Simulation summary

Within r²SCAN+U+rVV10, CsW3Cl9 (P-3) is found to have an effective density of states in the valence band at 300 K of 1.2e+20 cm⁻³, an energy separation to the next valence band of the same spin of 0.04 eV and an energy offset to the valence-band maximum of the other spin channel of 0.01 eV.
cubic Ca-Mg-Al compound Ca2MgAl (#225) was studied in r2SCAN, where its real relative permittivity (n² − k²) at 633 nm equals -1.7 and its Im(ε) at 633 nm equals 20.
hexagonal Au-Bi compound Au3Bi (#194) was studied in r2SCAN, where its free-carrier plasma frequency equals 5.27 eV, its rms Fermi velocity ⟨v_F²⟩^(1/2) equals 8.64 ×10⁵ m/s, its ρλ equals 16.1 ×10⁻¹⁶ Ω m², its ωp,min equals 5.18 eV, its maximum plasma energy ħω_p equals 5.43 eV and its figure of merit ρλ along the optimal transport axis equals 15.5 ×10⁻¹⁶ Ω m².
triclinic Zn2Mn(PO4)2 (#2) was studied in r²SCAN+U, where its effective density of states in the valence band at 300 K equals 3.4e+20 cm⁻³, its energy separation to the next valence band of the same spin equals 0.83 eV and its energy offset to the valence-band maximum of the other spin channel equals 1.07 eV.
Within r²SCAN+U, monoclinic zinc manganese oxide Zn2MnO3 (#9) is found to have a Zn 3d PDOS per atom integrated over occupied states of 9.9, a VBM-referenced center of mass of the occupied Zn 3d partial DOS of -5.19 eV, a Mn 3d PDOS per atom integrated over occupied states of 5.2, a VBM-referenced center of mass of the occupied Mn 3d partial DOS of -2.22 eV, an O 2p PDOS per atom integrated over occupied states of 5.4 and a VBM-referenced center of mass of the occupied O 2p partial DOS of -3.59 eV.
triclinic manganese indium chromium oxide MnInCr2O6 (#1) was studied in r²SCAN+U (remark: without LO-TO splitting), where its maximum zone-center phonon frequency (no LO-TO splitting) equals 666 cm-1.
tetragonal strontium silver sulfide SrAg2S2 (#141) was studied in r²SCAN shifted to the HSE06 gap, where its long-wavelength limit of the optical refractive index n∞ equals 2.38, its ion-clamped dielectric constant equals 5.65, its refractive index at 589 nm equals 2.53, its long-wavelength birefringence equals 0.035, its birefringence at a wavelength of 589 nm equals 0.007 and its Abbe number (νd) equals 11.
tetragonal barium rhodium iridium germanide BaRhIrGe2 (#119) was studied in r2SCAN, where its C11 equals 174 GPa, its C12 equals 67.4 GPa, its C13 equals 49.4 GPa, its C33 equals 69.1 GPa, its C44 equals 46.5 GPa and its C66 equals 77.3 GPa.
Within r²SCAN+rVV10, hexagonal nickel gallium sulfide Ni2Ga2S5 (#194) is found to have a calculated Eg of 0.0 eV.
monoclinic Sc4BiSb2Se (#10) was studied in r2SCAN, where its absorptive part of the interband relative permittivity at 0.5 eV equals 6.4, its absorptive part of the interband relative permittivity at 0.75 eV equals 7.9, its absorptive part of the interband relative permittivity at 1 eV equals 9.4, its absorptive part of the interband relative permittivity at 1.25 eV equals 10, its absorptive part of the interband relative permittivity at 1.5 eV equals 11 and its absorptive part of the interband relative permittivity at 2 eV equals 12.
MoB (I41/amd) was studied in r2SCAN, where its pressure derivative of the highest mode frequency equals 3.6 cm-1/GPa, its mode gamma of the highest-energy phonon equals 1.74, its smallest Gruneisen parameter of phonon modes at 50 cm-1 and above equals 1.48 and its K equals 325 GPa. In the lab, it shows a bulk modulus of 311 GPa (powder, angle-dispersive X-ray diffraction in a diamond anvil cell).
InRh5S8 (F-43m) was studied in r2SCAN, where its average Bader charge of In equals 1.27 e, its average Bader charge of Rh equals 0.58 e and its average Bader charge of S equals -0.52 e.
orthorhombic ZrSnSe3S (#31) was studied in r²SCAN+rVV10, where its partial DOS of Zr 4d states at EF per eV and Zr atom equals 0.087, its partial DOS of Sn 5s states at EF per eV and Sn atom equals 0.068, its partial DOS of Sn 5p states at EF per eV and Sn atom equals 0.005, its partial DOS of Se 4p states at EF per eV and Se atom equals 0.14 and its partial DOS of S 3p states at EF per eV and S atom equals 0.050.
orthorhombic H4CrO2I2 (#53) (under 2.5 GPa) was studied in r²SCAN+rVV10, where its largest single-site spin moment (m_max) equals 3.731 Bohr magnetons and its median energy of optical excitations equals 6.832 eV.
Within r2SCAN, LaAu4Al8Si (P4mm) is found to have a free-carrier plasma frequency of 4.23 eV, an rms Fermi velocity ⟨v_F²⟩^(1/2) of 6.97 ×10⁵ m/s, a ρλ of 20.3 ×10⁻¹⁶ Ω m², an ωp,min of 2.42 eV, a maximum plasma energy ħω_p of 4.89 eV and a figure of merit ρλ along the optimal transport axis of 15.6 ×10⁻¹⁶ Ω m².
monoclinic sodium yttrium manganese oxide Na2YMnO4 (#15) was studied in HSE06, where its calculated Eg equals 3.8 eV.
monoclinic magnesium chromium sulfide MgCrS2 (#15) was studied in r2SCAN, where its net magnetization equals 0.0 μ_B/atom.
Within r²SCAN+rVV10, Pm-3m YZn(110) on I-43m Li3NbO4(110) is found to have a d_min (film–substrate) of 2.14 Å and an interface dipole of 1.18 eV.
Within r²SCAN+rVV10 with HSE06 band edges, Re(0001) on ZnO(10−10) (wurtzite structure) is found to have an n-type Schottky barrier of -0.0396 eV.
monoclinic Zn2P3Cl (#15) was studied in r2SCAN, where its DOS effective mass md* of the conduction band equals 0.75 m0, its conduction-band effective DOS at 300 K equals 1.6e+19 cm⁻³, its ΔE to next CB equals 0.81 eV, its hole effective mass equals 0.61 m0, its valence band DOS mass equals 0.94 m0 and its effective density of states in the valence band at 300 K equals 2.3e+19 cm⁻³.
Within r2SCAN, orthorhombic strontium silicide SrSi (#62) is found to have an atomic volume of 28 A^3/atom. When SrSi (Cmcm) is measured, the volume is 27.64 Å³/atom (diffraction).
cubic strontium aluminum tungsten oxide Sr4Al6WO16 (#217) was studied in r2SCAN, where its K equals 86 GPa.
rhombohedral Ag2Cr3SbS8 (#166) was studied in r2SCAN, where its pressure derivative of the band gap equals 5.5 meV/GPa, its calculated dE_g/d ln V equals -0.45 eV, its calculated slope of the minimum direct gap vs. ln(V/V0) equals -0.45 eV, its d ln M/d ln V equals 0.50 and its K equals 82.9 GPa.
Within r²SCAN+U+rVV10, triclinic rubidium cobalt iron chloride RbCoFe2Cl8 (#2) is found to have a magnetic moment on the cobalt atom of -2.63 Bohr magnetons and a magnetic moment on the iron atom of 3.70 Bohr magnetons.
KPuTiO6 (P-31c) was studied in r2SCAN, where its ΔHf equals -2.6 eV per atom.
triclinic CoGe15Te8Se8 (#1) was studied in r2SCAN, where its atomic volume equals 26 A^3/atom.
The (11-20) facet of rhombohedral CdHg4Se2Te3 (#160) (d_slab = 4.5 Å) was studied in PBEsol, where its calculated Eg equals 1.3 eV.
orthorhombic calcium copper oxide CaCuO2 (#65) (calculated at 600 K) was studied in r2SCAN, where its median MFP of heat-carrying phonons equals 2.7 nm, its median velocity of the phonons responsible for heat conduction equals 3.8 km/s and its median relaxation time τ of the heat carriers equals 0.74 ps.
MgCuIn (F-43m) was studied in LDA, where its minimum optical phonon frequency ω_min at the Γ point (imaginary modes negative) equals 159.8 cm-1.
Within r²SCAN+rVV10, triclinic Ba(OH)I·4H2O (#2) is found to have an elastic shear modulus of 9.1 GPa, a modulus of elasticity in tension of 24.7 GPa, a Poisson's ratio of 0.35, a ρ_calc of 3.07 g/cm3, a K of 27.7 GPa and a universal elastic anisotropy (AU) of 1.1.
monoclinic Sn4SbAsSe2 (#10) was studied in r²SCAN+rVV10, where its ΔHf equals -0.2 eV per atom.
Within r²SCAN+rVV10, spinel ZnFe2O4 (Fd-3m) (remark: the highest polar mode's) is found to have a transverse optical phonon frequency at the Γ point of 517 cm-1.